According to a learned potential, quasi-harmonic to first order, at constant pressure, on a structure that the potential relaxed and DFT didn't, the zirconium ruthenium arsenide Zr₆RuAs₂ in P6̄2m, hexagonal has a Cp at 300 K (MLIP) of 216.0 J/(mol K).
At the GGA-PBEsol level, hexagonal La2O3 in P-3m1 shows a lowest zone-center optical phonon frequency (negative if imaginary) of 103.9 cm^-1, a mean linear expansion coefficient α at 300 K of 12.54 10⁻⁶/K, a linear thermal expansion coefficient perpendicular to the c axis at 300 K of 10.44 10⁻⁶/K, a linear thermal expansion coefficient parallel to the c axis at 300 K of 16.72 10⁻⁶/K, a macroscopic Grüneisen parameter at 300 K of 1.967 and a Cp at 300 K of 110.15 J/(mol K). As measured, it has a linear thermal expansion coefficient of 11.9 10⁻⁶/K (298 to 1053 K) and a heat capacity of 108.8 J/(mol K) (298.15 K, evaluated compilation).